Computed values

| Formula | Space group | System | observed | Theory | Remark | Mean atomic volume [Å^3/atom] |
|---|---|---|---|---|---|---|
| Hg2Lu | P6/mmm | - | - | r2SCAN | - | 22.8 |
| beta-brass (CuZn) | Pm-3m | +1% biaxial strain in the (111) plane | unstrained CuZn (Pm-3m): volume 12.77 Å³/atom (diffraction) | PBEsol | - | 12.5 |
| cubic CrN | - | - | volume 8.92 Å³/atom (diffraction) | PBEsol | not the ground state | 8.4 |
| Sr4InGe3 | Imm2 | - | - | r2SCAN | - | 30.7 |
| LaO4V | P6_422 | - | LaO4V (P21/c): volume 13.90 Å³/atom (293 K, diffraction) | r2SCAN | - | 17.9 |
| Al2NP | R3m | -2.4% biaxial strain in the (0001) plane | - | PBE+D3(BJ) | - | 14.3 |
| MgSe | P4_2/mnm | - | - | r2SCAN | - | 27.4 |
| B2 RhY | - | - | volume 19.77 Å³/atom (diffraction) | LDA | - | 18.9 |
| Mg2SSeTe2Zn2 | P4mm | superlattice with a 1 + 1 repeat | - | LDA | - | 21.2 |
| As2GaIn2Sb | I-4m2 | - | - | PBEsol | - | 28.3 |
| AsSbTe3 | P-3m1 | - | - | rev-vdW-DF2 | - | 30.9 |
| As2In3N | I-4m2 | - | - | PBEsol | - | 23.3 |
| B2CNi2Y | I4/mmm | (001) plane strained biaxially by -3% | - | PBEsol | - | 10.2 |
| CaCu5 | P6/mmm | - | - | LDA | - | 14.0 |
| CGe3Si3Sn | Cm | +1.5% uniaxial deformation along [010] | - | GFN1-xTB (tight binding) | - | 20.3 |
| monoclinic FeLi2O4Si | P2_1/c | - | FeLi2O4Si (Pmn21): volume 10.44 Å³/atom (diffraction) | r²SCAN+U | - | 10.4 |